When NH4B5O6(OH)4·2H2O in Aea2 is calculated with HSE06, the theoretical direct band gap is 7.53 eV and the theoretical Eg^SOC is 7.53 eV.
We ran r2SCAN on Sc5GeTe4 in I4/m and found that its Im ε_inter at ħω = 3 eV is 9.0 and its Im ε_inter at ħω = 5 eV is 8.5.
We ran r2SCAN with spin–orbit coupling on CdGa4Sb4S in R3m (remark: The undoped crystal's own electrons and holes change the coefficient by 10 μV/K or more up to 10¹⁸ per cm³ at 600 K and up to 10¹⁹ at 900 K, and the second set's often at heavier doping and lower temperature too. Those values, of which some even have their sign reversed, hang on the gap, and on giving electrons and holes the same relaxation time. r2SCAN usually makes a gap too narrow. HSE06 gives these bands a gap of 0.55 eV) and found that its equilibrium electron-hole pair density of the undoped crystal at 300 K is 1.2e+16 cm⁻³, its equilibrium electron-hole pair density of the undoped crystal at 600 K is 4e+17 cm⁻³ and its equilibrium electron-hole pair density of the undoped crystal at 900 K is 2e+18 cm⁻³.
When LiCuScF6 in P42nm, no. 102 is calculated with r2SCAN+U, the EFG Vzz (Li) is -0.094 ×10²¹ V/m², the Li quadrupolar asymmetry parameter ηQ is 0.15, the magnitude of the Li quadrupole coupling constant is 0.091 MHz, the highest pure quadrupole resonance frequency of lithium is 0.046 MHz, the EFG Vzz (Cu) is 30.7 ×10²¹ V/m² and the Cu quadrupolar asymmetry parameter ηQ is 0.19.
We ran r2SCAN on Na2ThSnSe4 in P2/m, no. 10 and found that its r²SCAN energy gap without spin-orbit interaction is 1.31 eV.
We ran r2SCAN+rVV10 on Y4GaPTe2 in P2/m, no. 10 and found that its second-order elastic constant C46 is 20.4 GPa.
We ran MACE-MPA-0 (machine-learned potential) on Sr2Pd6CuAg3 in P-6m2 and found that its polycrystalline shear wave velocity is 2.166 km/s and its θD from elastic constants is 266.2 K.
We ran r2SCAN on zinc-blende GaAs and found that its static dielectric constant κ is 13.6. Experimentally, it has a static permittivity of 13.1 (cubic).
We ran r2SCAN on WCrB in Pnma, no. 62 and found that its NN Cr–B separation is 2.16 Å and its NN W–B separation is 2.32 Å.
When NiTh6Cl15 in Im-3m is calculated with r2SCAN+rVV10, the Ni local moment is 0.32 Bohr magnetons and the Th local moment is 0.03 Bohr magnetons.
We ran r2SCAN on BaPb5ZrO8 in Immm and found that its volume per atom is 18.5 Å3/atom.
When Sc6N5 in C2/m, no. 12 is calculated with r2SCAN, the Re(ε) at 633 nm is 3.3 and the imaginary part of the dielectric function at 633 nm is 4.7.
When a Mo-on-Zn antisite in Zn3Mo2O9 in P21/m, no. 11 (2e (0.35, 0.25, 0.2)) is calculated with HSE06 (remark: further charges may be stable), the (+/0) charge transition level above the VBM is 4.04 eV and the donor ionization energy (+/0) is 0.45 eV.
When Sr2MgAs2 in Cmc21, no. 36 is calculated with r2SCAN, the ρ is 4.020 g/cc, the avg. NN distance rNN is 2.847 Å, the unit cell dimension a is 4.447 Å, the b lattice parameter is 16.83 Å, the length of lattice vector c is 7.716 Å and the average distance between Sr and its 7 nearest neighbours is 3.286 Å.
When RbKS in Pnma is calculated with r2SCAN, the bulk modulus K is 20 GPa.
When polar orthorhombic ZrO2(100)/GaF3(01-12) is calculated with r2SCAN+rVV10, the W_sep is 1.97 J/m², the minimum distance across the interface d_min is 1.86 Å and the interfacial dipole is -1.76 eV.
We ran r2SCAN on VMnAl in I4mm, no. 107 and found that its bulk modulus K is 103 GPa.
We ran r2SCAN+rVV10 on NbS2 in P63/mmc and found that its energy barrier for interlayer sliding is 2.93 meV Å⁻² and its interlayer slip barrier (harder-to-shear interface if there are two) is 2.93 meV Å⁻².
We ran PBEsol on ordered Ta0.25Nb0.75Zn in I4mm, no. 107 and found that its formation energy is 0.13 eV/atom.
We ran r2SCAN on Ti4Co8Ga3Ge in R-3m, no. 166 and found that its normalized volume derivative of the magnetic moment, (V/M)(dM/dV) is 1.98 and its bulk modulus is 182 GPa.
We ran r2SCAN on monoclinic Nb6C5 and found that its volume per atom is 12.2 Å3/atom. Measurements on it find a volume of 12.00 Å³/atom (diffraction).
We ran r2SCAN+U+rVV10 on CsLiMnCl6 in P312, no. 149 and found that its hole eff. mass (ab plane) is 4.8 m0 and its mh* (∥ c) is 41 m0.
We ran r2SCAN+U+rVV10 on Cu4Al5Si4O18 in Pm, no. 6 and found that its formation energy is -2.67 eV/atom.
When CaZn5Al2 in Immm is calculated with r2SCAN, the Im ε_inter at ħω = 0.5 eV is 55, the Im ε_inter at ħω = 0.75 eV is 47, the Im ε_inter at ħω = 1 eV is 46, the Im ε_inter at ħω = 1.25 eV is 32, the Im ε_inter at ħω = 1.5 eV is 26 and the Im ε_inter at ħω = 2 eV is 23.
We ran r2SCAN+U+rVV10 on CoBr2·2H2O in C2/m, no. 12 and found that its energy above the hull (EAH) is 2 meV/atom and its ρ is 3.48 g/cc. As measured, it has a density of 3.388 g/cm³ (single crystal, 298 K, X-ray density, X-ray Weissenberg).
We ran r2SCAN on AgMnS2 in P-1, no. 2 and found that its NN Mn–S separation is 2.36 Å and its NN Ag–S separation is 2.43 Å.
We ran r2SCAN on Ca2Ir3As4 in Fmmm and found that its g(EF) is 0.54 per eV per atom.
We ran HSE06 on BaMgSn in P63/mmc, no. 194 and found that its theoretical direct band gap is 0.52 eV and its theoretical Eg^SOC is 0.00 eV.
We ran r2SCAN with HSE06 band edges on an In-on-Al antisite in ordered In0.5Al0.5P in I-42d, no. 122 (at the chemical potential limit most favorable to the defect) and found that its energy of defect formation with the Fermi level at the gap centre is 0.11 eV.
When a neutral Se vacancy in LiSr3AlSb2Se2 in P21/c is calculated with r2SCAN+rVV10, the total magnetic moment difference (cell with one vacancy minus perfect cell) is 0.00 Bohr magnetons.
When holes in the valence band of GeAs4Se7 in P-3m1, no. 164 is calculated with HSE06 with spin–orbit coupling, the Seebeck coefficient at 600 K and a carrier concentration of 1e+18 cm⁻³ is 615 μV/K, the Seebeck coefficient at 600 K and a carrier concentration of 1e+19 cm⁻³ is 461 μV/K, the Seebeck coefficient at 600 K and a carrier concentration of 1e+20 cm⁻³ is 264 μV/K and the Seebeck coefficient at 600 K and a carrier concentration of 1e+21 cm⁻³ is 81 μV/K.
We ran r2SCAN on CaIn6Ga2 in C2/m, no. 12 and found that its magnitude of the Ga quadrupole coupling constant is 18.1 MHz and its highest pure quadrupole resonance frequency of gallium is 9.04 MHz.